WC predicts that hafnia (Pca21) has a theoretical widest gap near the Fermi level of 4.257 eV and a theoretical gap between filled and empty levels of 4.257 eV. When HfO2 (phase not stated) is measured, the band gap is 5.8 eV. r²SCAN gives Zr4P3Te (P63/mmc) a share of sunlight that a flat surface absorbs of 42 %, a plasmonic quality −ε1/ε2 at 633 nm of 0.36, a reflectance at 633 nm of 61 %, a contrast of the reflectance between polarisations at 633 nm of 6 points and a ratio of the second-greatest to the greatest of the three principal plasma energies of 1. VASP (PBE+U) predicts that the Ba center in Al13Ga23N36 has a level above the valence edge of 1.418 eV, a log10 of the hole capture coefficient of -10.7 cm³/s, a DLTS peak temperature of 708 K and a radiative electron capture coefficient of 0.124 10⁻¹³ cm³/s. r²SCAN gives Ca3 Gd1 Sb3 (P213) a largest atomic moment of 7.08 μB, a magnetisation of 0.00 T and a lead of parallel spins over the best other order of -2 meV per magnetic atom. r²SCAN predicts that Hf2N2Te (I4/mmm) has a volume of 17.2 Å³/atom. r²SCAN predicts that Ga2 P4 Zn1 (P21) (temperature: 300, carriers: holes, doping: 19) has a share of polar phonons in the pure crystal's scattering of holes at 300 K of 86 %, a rate at which polar phonons scatter holes in the pure crystal at 300 K of 19.3 per ps, a holes' deformation potential of 2.0 eV, an electronic permittivity, as AMSET was given it of 9.4, a static permittivity, as AMSET was given it of 11.2 and a polar phonon's effective energy of 38 meV. r²SCAN predicts that Cu2 O5 Sr2 (Pbam) has a density of 5.75 g/cm³, an energy above competing phases of 55 meV/atom, a cohesive energy of 4.61 eV/atom and a states at Fermi level of 0.24 per eV per atom. HSE predicts that cesium triiodide (Pnma) has a theoretical least direct gap of 2.76 eV. When it is measured, the band gap is 1.79 eV (single crystal). r2SCAN with spin-orbit coupling gives lead telluride (P63/mmc) an inversion energy by r2SCAN (negative if inverted) of 0.01 eV. SevenNet-0 (machine-learned potential) predicts that Al1 Ru2 Ta1 (P4/mmm) has a volume of 14.7 Å³/atom. PET-OMat-S+D3(BJ) (machine-learned potential) gives a two-dimensional (2D) nanosheet of Bi2 Se2 Te1 (bilayer, parallel stacking, Se over Te) a binding energy of the two layers of 0.340 J/m². GGA-PBE gives Si1 Tc1 (P213) a density of states within about 0.2 eV of the Fermi level of 0.716 states/eV per atom.